Laboratory data

In the laboratory, Rb2VAgS4 (Fddd, Z = 8, diffraction) shows a cell volume V of 1803 Å³.

According to lab measurements, CuMn2O4 (spinel, Fd-3m, 56 atoms per cell) has a cell volume V of 573.9 Å³.

According to lab measurements, Sr2CoP2O8 (P21/c, Z = 6, diffraction) has a cell volume V of 1051 Å³.

According to lab measurements, BaTiO3 (cubic, Pm-3m, 5 atoms per cell, phase above 120 C) has a cell volume V of 64.44 Å³.

According to lab measurements, GaPt3 (P4/mbm, 16 atoms per cell, diffraction) has a cell volume V of 236.2 Å³.

In the laboratory, CsAg3Se2 (C2/m, Z = 4, diffraction) shows a cell volume V of 624.4 Å³.

In the laboratory, NiSnF6 (R-3, hexagonal axes, 24 atoms per cell) shows a cell volume V of 316.4 Å³.

In the laboratory, Ho2HgO4 (C2/m, 28 atoms per cell, diffraction) shows a cell volume V of 414.4 Å³.

In the laboratory, Mg3Hg (DO18, P63/mmc, 8 atoms per cell) shows a cell volume V of 177.7 Å³.

According to lab measurements, Mn4N (L'1, Pm-3m, Z = 1) has a cell volume V of 57.07 Å³.

In the laboratory, MnTiO3 (ilmenite, R-3, hexagonal axes, Z = 6, ceramic, 300 K, hexagonal setting, powder XRD) shows a cell volume V of 326.2 Å³.

According to lab measurements, LaFe2Si2 (I4/mmm, 10 atoms per cell, powder X-ray diffraction) has a cell volume V of 167.4 Å³.

In the laboratory, FeNi2S4 (violarite, spinel type, Fd-3m, Z = 8) shows a cell volume V of 865.5 Å³.

In the laboratory, CuC4O3N3H4 (Pnma, 60 atoms per cell, 293 K, diffraction) shows a cell volume V of 633.7 Å³.

According to lab measurements, Na4Th(MoO4)4 (tetragonal scheelite superstructure, I41/a, 100 atoms per cell) has a cell volume V of 1549 Å³.

According to lab measurements, YbMn2Sb2 (P-3m1, Z = 1, 300 K, powder XRD) has a cell volume V of 131.9 Å³.

According to lab measurements, H7C3SN2O2 (P-1, Z = 2, 100 K, diffraction) has a cell volume V of 311 Å³.

According to lab measurements, EuAl2Ge (Pnma, 16 atoms per cell, powder X-ray diffraction) has a cell volume V of 352.9 Å³.

According to lab measurements, ScBe13 (NaZn13 type, Fm-3c, 112 atoms per cell) has a cell volume V of 1025 Å³.

In the laboratory, V3Ga (Pm-3n, 8 atoms per cell) shows a cell volume V of 111.8 Å³.

In the laboratory, SBr (Aea2, 16 atoms per cell, diffraction) shows a cell volume V of 480.3 Å³.

According to lab measurements, CoGa (CsCl (B2) type, Pm-3m, 2 atoms per cell) has a cell volume V of 23.64 Å³.

In the laboratory, AlH12Cl3O6 (R-3c, hexagonal axes, 132 atoms per cell, diffraction) shows a cell volume V of 1441 Å³.

According to lab measurements, PrInCu2 (Fm-3m, Z = 4, diffraction) has a cell volume V of 310.4 Å³.